Computed values

TPSS run on SiTe2, Sn substituting for Si in a sheet, 1 in 8 finished: calculated largest Eg near the Fermi energy = 1.391 eV, calculated HOMO-LUMO energy gap ΔEHL = 1.391 eV
HSE06 hybrid DFT run on CdHgSeTe in R3m finished: calculated minimum direct band gap = 0.40 eV, bandgap calculated with spin–orbit coupling (SOC) = 0.10 eV, calculated minimum direct band gap with spin-orbit coupling = 0.10 eV
r2SCAN+U run on Cl₆Cs₂Pu in P3̄m1 finished: energy above the convex hull = 0.0 meV per atom, ρ = 4.03 g/cc
r2SCAN meta-GGA run on AsMnRh₂ in Immm finished: g(EF) = 0.33 per eV per atom
r2SCAN meta-GGA run on BGa₃N₃P in P3m1 finished: lattice parameter a = 3.188 Å, cell length c = 10.57 Å, ρ = 5.232 g/cc, mean nearest-neighbor separation = 1.863 Å
HSE06 hybrid DFT run on Al₂CsF₁₅Hf₂ in C2 finished: calculated minimum direct band gap = 9.50 eV
r2SCAN meta-GGA run on CaO₃Rh in Cmcm finished: Bader partial charge averaged over Ca sites = 1.59 e, Bader partial charge averaged over Rh sites = 1.57 e, Bader partial charge averaged over O sites = -1.05 e
r2SCAN meta-GGA run on FeSi-type MnSi, As in dilute solid solution (remark: it replaces Si) finished: solution energy at the solubility limit = 1.00 eV, change in volume on solute incorporation = 2.2 Å³ per solute atom, μ_solute = -0.1 Bohr magnetons
r2SCAN meta-GGA run on Ge₃In₈Sr₃ in Immm finished: reflectivity at 450 nm = 67 %, reflectivity at 550 nm = 66 %, reflectivity at 633 nm = 66 %, reflectivity at 650 nm = 66 %
r2SCAN meta-GGA run on L21 Cu₂DyIn finished: V/N = 17.7 A^3/atom [lab value: volume 17.91 Å³/atom (diffraction)]
r2SCAN + SOC run on Ag₂GeSeTe₂ in Cmc2₁ (remark: The undoped crystal's own electrons and holes change the coefficient by 10 μV/K or more up to 10¹⁸ per cm³ at 300 K, up to 10¹⁹ at 600 K and up to 10²⁰ at 900 K, and the second set's often at heavier doping and lower temperature too. Those values, of which some even have their sign reversed, hang on the gap, and on giving electrons and holes the same relaxation time. r2SCAN usually makes a gap too narrow. HSE06 gives these bands a gap of 0.53 eV) finished: S (undoped, τ ∝ 1/DOS, 300 K) = -256 uV/K, S (undoped, τ ∝ 1/DOS, 600 K) = -128 uV/K, S (undoped, τ ∝ 1/DOS, 900 K) = -100 uV/K
SevenNet-0 (machine-learned potential) run on Pd₄Sc₃Y in P4/mmm finished: elastic tensor component C44 = 16.51 GPa, polycrystalline Poisson's ratio ν (Hill average) = 0.438, polycrystalline longitudinal sound velocity = 4.157 km s⁻¹, polycrystalline shear wave velocity = 1.384 km s⁻¹, elastic Debye temperature θD = 174.9 K
r2SCAN meta-GGA run on La₃Sc₂Zn₃ in Immm finished: resistivity–mean free path product along the worst axis = 59.1 ×10⁻¹⁶ Ω m²
G₀W₀@r2SCAN, before the exciton run on Mg₂NbO₆Sc in R3 finished: calculated Eg (G0W0, no excitonic correction) = 6.08 eV
r2SCAN meta-GGA run on HoPtSn in P-62m finished: ρ = 12.44 g/cc, formation energy with respect to competing phases = -152 meV per atom, DOS(EF) = 0.28 per eV per atom
r2SCAN meta-GGA run on Sr2PdPt3Sn4 in P-4m2 finished: real part of the relative permittivity at 633 nm = -10, imaginary part of the dielectric function at 633 nm = 12
TM run on Mg₂Pd₃Sc in P4/mmm (remark: doubtful: it includes the strain energy of another functional's geometry) finished: formation energy per atom = -0.70 eV/atom
r2SCAN+U+rVV10 shifted to the HSE06 gap run on alpha-CrHO₂ in R3m finished: direct optical absorption onset E_onset at 1 μm⁻¹ = 5.08 eV, calculated optical absorption onset relative to Eg = 0.45 eV, direct optical absorption onset E_onset at 10 μm⁻¹ = 5.41 eV, direct contribution to the absorption coefficient at 589 nm = 0.00 per μm, theoretical maximum power conversion efficiency of a 0.5 μm thick solar cell from direct absorption = 0.0 %
r2SCAN+U+rVV10 run on Cl₆Rb₃V in C2/c finished: shear modulus μ = 10.2 GPa, modulus of elasticity = 26.6 GPa, Poisson's ratio = 0.30, ρ = 3.04 g/cc, bulk modulus −V(∂P/∂V) = 21.4 GPa, elastic anisotropy index Aᵁ = 0.13
r2SCAN meta-GGA run on Ba4Zr3TiO12 in I4mm, (110) surface, ending in half a plane of O over Ba2ZrTiO2, from the bulk band edges finished: CBM depth below vacuum = 2.96 eV
r2SCAN meta-GGA run on Ca₃Ge₄Y₃ in Amm2 finished: g(EF) = 0.44 per eV per atom
r2SCAN meta-GGA run on B₂Ir₂La₃N₃ in I4/mmm finished: g(EF) = 0.26 per eV per atom
r2SCAN meta-GGA run on Te₄Ti₅ in I4/m, at 600 K (remark: These force constants put the top of the spectrum at 262 cm⁻¹, where frozen waves give 276, so the fit is doubtful) finished: median mean free path Λ of thermal energy carriers = 14 nm, median vg (heat carriers) = 2.2 km s⁻¹, median heat-carrier lifetime = 6.1 ps
r2SCAN meta-GGA run on Co₂Ge₂ScZn in P3̄m1 finished: Co quadrupolar coupling magnitude = 27.2 MHz, highest Co NQR frequency = 5.83 MHz, Vzz(Zn) = 5.27 ×10²¹ V/m², asymmetry parameter of the electric field gradient at Zn = 0.06, Zn quadrupolar coupling magnitude = 15.5 MHz, highest Zn NQR frequency = 4.66 MHz